Computed values

GaAsO₄ (F-43m, no. 216)
functional: PET-OMAD-S (machine-learned potential)
compression modulus: 99 GPa

PbBiO₂Cl (Cmcm, no. 63)
functional: r2SCAN meta-GGA
compression modulus: 52 GPa
observed: PbBiO2Cl (tetragonal Sillen X, I4/mmm): bulk modulus = 56 GPa (powder, 300 K, high-pressure synchrotron XRD)

CuNiSn4 (R-3m)
functional: PET-OMat-S (machine-learned potential)
compression modulus: 70 GPa

Be₂Zn₂TeS₃ (Cm, no. 8)
functional: DFT (PBEsol)
compression modulus: 76 GPa

Ga₇P₂As₃Sb₂ (R3m, no. 160)
functional: GFN1-xTB (tight binding)
compression modulus: 59 GPa

NiTa2O6 (P321)
functional: r2SCAN+U
compression modulus: 226 GPa

B2 LaCd
functional: r2SCAN meta-GGA
compression modulus: 47 GPa

IrAl₂ (Cmcm, no. 63)
functional: r2SCAN meta-GGA
compression modulus: 182 GPa

MgCd₂SbClI₂ (Pm, no. 6)
functional: MACE-MPA-0 (machine-learned potential)
compression modulus: 12 GPa

BaAgSn (P6₃/mmc, no. 194)
functional: HSE06 hybrid DFT
compression modulus: 36 GPa

L12 Fe₃Al
functional: EAM (force field)
compression modulus: 97 GPa
observed: Fe3Al (Fm-3m): bulk modulus = 136 GPa (298 K, isothermal)

Bi₂Sb₂Te₃ (R-3m, no. 166)
functional: r2SCAN+rVV10
compression modulus: 35 GPa

La4GeSbSe2 (P2/m)
functional: r2SCAN+rVV10
compression modulus: 64 GPa

Y4P3Se (I4/mmm)
functional: DFT (PBEsol)
compression modulus: 92 GPa

Y₂RhAl₈ (P4/mmm, no. 123)
functional: r2SCAN meta-GGA
compression modulus: 93 GPa

Ra₂LaOsO₆ (Fm-3m, no. 225)
functional: DFT (PBEsol)
remark: not the ground state
compression modulus: 137 GPa

double perovskite La₂MgTiO₆
functional: r2SCAN meta-GGA
compression modulus: 158 GPa

Sc₂Pd₃ZnSi₄ (P-4m2, no. 115), fixed Y₂Pd₃ZnSi₄ cell
functional: DFT (PBEsol)
compression modulus: 104 GPa

HoWC₂ (Pnma, no. 62)
functional: r2SCAN meta-GGA
compression modulus: 222 GPa

Mg2Ag3Al2 (C2/m)
functional: r2SCAN meta-GGA
compression modulus: 78 GPa

BaMg2Sb2 (P-3m1)
functional: r2SCAN+rVV10
compression modulus: 41 GPa

LaMg₅Ag₂ (Immm, no. 71)
functional: r2SCAN meta-GGA
compression modulus: 49 GPa

Ti₄C₂SbAs (P-6m2, no. 187)
functional: DFT (PBEsol)
compression modulus: 165 GPa

Ta₂VF₁₂ (P-1, no. 2)
functional: r2SCAN+U+rVV10
compression modulus: 23 GPa

BaThBr6 (Pmma)
functional: r2SCAN+rVV10
compression modulus: 30 GPa

ThNiSi (I4₁md, no. 109)
functional: r2SCAN meta-GGA
compression modulus: 128 GPa

K₂PbF₄ (Pbam, no. 55)
functional: r2SCAN meta-GGA
compression modulus: 33 GPa

MgNiF₄ (Cmmm, no. 65)
functional: r2SCAN+U
compression modulus: 114 GPa

Ir₂CuPd (F222, no. 22)
functional: PET-OMat-S (machine-learned potential)
compression modulus: 245 GPa

TaVSb4 (Cm)
functional: r2SCAN meta-GGA
compression modulus: 91 GPa

isokite (CaMg(PO₄)F)
functional: r2SCAN meta-GGA
compression modulus: 103 GPa

Li₇Si₂ (P-3m1, no. 164)
functional: r2SCAN meta-GGA
compression modulus: 34 GPa